Simulation summary

Calculations on LaCu2 (space group P6/mmm, #191) with linear response in PBEsol yield an electron-phonon mass enhancement parameter λ of 0.41. With linear response in PBEsol, we obtain for LuHfPb (space group P4/nmm, #129) an electron-phonon mass enhancement parameter λ of 0.29. Calculations on BaAlSi (space group P-6m2, #187) with linear response in PBEsol yield an electron-phonon mass enhancement parameter λ of 0.70. With linear response in PBEsol, we obtain for LiAu3 (space group Pm-3m) an electron-phonon mass enhancement parameter λ of 0.24. With linear response in PBEsol, we obtain for Mg2Cu3Zn (space group R-3m, #166) an electron-phonon mass enhancement parameter λ of 0.24. With linear response in PBEsol, we obtain for NaCu2S2 (space group P-3m1, #164) an electron-phonon mass enhancement parameter λ of 0.27. Calculations on CuAu-type NaBi with linear response in PBEsol yield an electron-phonon mass enhancement parameter λ of 0.88. When it is measured, the electron–phonon coupling constant is 0.62 (tetragonal, by McMillan's formula, heat capacity with McMillan formula). Calculations on ScNb2Ru3 (space group P-3m1, #164) with linear response in PBEsol yield an electron-phonon mass enhancement parameter λ of 0.55. With linear response in PBEsol, we obtain for Ba2MgSi (space group P4/nmm) an electron-phonon mass enhancement parameter λ of 0.25. Calculations on MgHfBi (space group I4/mmm, #139) with linear response in PBEsol yield an electron-phonon mass enhancement parameter λ of 0.18. With linear response in r²SCAN, we obtain for LiSn2P2 (space group R-3m) an electron-phonon mass enhancement parameter λ of 0.87. Calculations on ErNb4C5 (space group C2/m, #12) with linear response in r²SCAN yield an electron-phonon mass enhancement parameter λ of 0.98. Calculations on Mg2IrH4 (space group C2/m, #12) with linear response in r²SCAN yield an electron-phonon mass enhancement parameter λ of 0.60. Calculations on Ti2InC MAX phase with linear response in PBEsol yield an electron-phonon mass enhancement parameter λ of 0.13. Calculations on LaYSn6 (space group Fm-3m, #225) with linear response in r²SCAN yield an electron-phonon mass enhancement parameter λ of 1.06. Calculations on ThBe2Si2 (space group I4/mmm, #139) with linear response in PBEsol yield an electron-phonon mass enhancement parameter λ of 0.57. With linear response in PBEsol, we obtain for tetragonal MoB an electron-phonon mass enhancement parameter λ of 0.39. With linear response in r²SCAN, we obtain for La2HgH2 (space group I4/mmm, #139) an electron-phonon mass enhancement parameter λ of 0.52. Calculations on TiCu4Au (space group F-43m, #216) with linear response in PBEsol yield an electron-phonon mass enhancement parameter λ of 0.63. With linear response in PBEsol, we obtain for Hf2Ta5In (space group P4/mmm, #123) an electron-phonon mass enhancement parameter λ of 0.90.